At the HSE06 hybrid DFT level, K<sub>3</sub>VO<sub>4</sub> (Imm2) shows a volume of 19.9 Å³ per atom. As measured, K3VO4 (I-42m) has a volume of 17.82 Å³/atom (diffraction).

At the Stillinger-Weber (force field) level, Cd<sub>2</sub>Zn<sub>2</sub>SSe<sub>3</sub> (P3m1) shows a C44 of 28.91 GPa, a Hill-averaged Poisson ratio of 0.276, an aggregate compressional wave velocity V<sub>P</sub> of 4.529 km s⁻¹, a polycrystalline transverse sound velocity of 2.517 km s⁻¹ and a Debye temperature from elastic constants of 287.6 K.

According to HSE06 hybrid DFT, FeTaSe<sub>2</sub> (P2<sub>1</sub>/c) has a theoretical band gap of 0.00 eV.

At the GGA-PBEsol level, LaZnGa<sub>2</sub> (R-3m) (in the LaAuGa<sub>2</sub> lattice) shows a min. optical phonon freq. at Γ (imag. as negative) of 76.13 cm-1, a basal-plane resistivity due to electron-phonon scattering at 300 K of 31.53 uOhm cm, a phonon contribution to the c-axis resistivity at 300 K of 35.41 uOhm cm, an electron-phonon coupling constant λ of 0.459 and an electron MFP at 300 K of 6.870 nm.

At the r2SCAN+rVV10 level, HfTiTe<sub>4</sub> (P2/m) shows an E<sub>exf</sub> of 21.4 meV/Å^2, an energy cost per atom of exfoliating a layer of 93 meV atom⁻¹, a monolayer density of states at the Fermi level of 0.34 per eV per atom, a monolayer work function of 4.93 eV and a vertical distance between the top and bottom atoms of a layer of 3.50 Å.

At the r2SCAN meta-GGA level, Th(AsO<sub>4</sub>)Br (C2/m) shows an energy above the convex hull of 0.0 meV atom⁻¹, a cohesive energy of the solid of 5.51 eV/atom, a crystal density of 6.06 g/cm^3 and a formation energy per atom including spin-orbit coupling of -2.434 eV/atom.

At the r2SCAN meta-GGA level, Hf2TaSe3Te3 (Cm) shows a density of states N(E) averaged over approximately E<sub>F</sub> ± 0.4 eV of 0.371 states/eV per atom.

According to r2SCAN meta-GGA, ZnSc<sub>6</sub>S<sub>4</sub> (Cmcm) has an electron occupation of the 3d subshell per zinc atom of 9.9, a centre of gravity of the occupied Zn 3d states with respect to the Fermi energy of -7.12 eV, an electron occupation of the 3d subshell per scandium atom of 2.0, a centre of gravity of the occupied Sc 3d states with respect to the Fermi energy of -2.64 eV, an electron occupation of the 3p subshell per sulfur atom of 4.7 and a centre of gravity of the occupied S 3p states with respect to the Fermi energy of -5.57 eV.

According to r2SCAN+U, La<sub>5</sub>Cr<sub>5</sub>O<sub>14</sub> (Pmc2<sub>1</sub>) has a crystal density of 6.67 g/cm^3 and a decomposition energy ΔE<sub>d</sub> (compound minus competing phases) of 49 meV atom⁻¹.

At the r2SCAN with spin–orbit coupling level, hole carriers in BaTiF<sub>6</sub> (R-3m) shows a Seebeck coefficient (1e+18 cm⁻³ doping, 600 K) of 756 uV/K, a Seebeck coefficient (1e+19 cm⁻³ doping, 600 K) of 558 uV/K, a Seebeck coefficient (1e+20 cm⁻³ doping, 600 K) of 361 uV/K and a Seebeck coefficient (1e+21 cm⁻³ doping, 600 K) of 173 uV/K.

At the r2SCAN+rVV10 level, Cs<sub>2</sub>NaLiSe<sub>2</sub> (Ibam) shows a Na quadrupolar coupling constant C<sub>Q</sub> (absolute value) of 1.96 MHz, a maximum sodium nuclear quadrupole resonance (NQR) frequency of 1.03 MHz, a lithium electric field gradient (V<sub>zz</sub>) of 0.053 ×10²¹ V/m², a (V<sub>xx</sub> − V<sub>yy</sub>)/V<sub>zz</sub> at the Li site of 0.77, a Li quadrupolar coupling constant C<sub>Q</sub> (absolute value) of 0.051 MHz and a maximum lithium nuclear quadrupole resonance (NQR) frequency of 0.028 MHz.

At the r2SCAN meta-GGA level, HfZr<sub>2</sub>IrCu<sub>2</sub>Al<sub>3</sub> (Amm2) shows a hafnium electric field gradient (V<sub>zz</sub>) of -11.7 ×10²¹ V/m², a Hf quadrupolar coupling constant C<sub>Q</sub> (absolute value) of 953 MHz, a maximum hafnium nuclear quadrupole resonance (NQR) frequency of 202 MHz, a zirconium electric field gradient (V<sub>zz</sub>) of -4.83 ×10²¹ V/m² and a (V<sub>xx</sub> − V<sub>yy</sub>)/V<sub>zz</sub> at the Zr site of 0.06.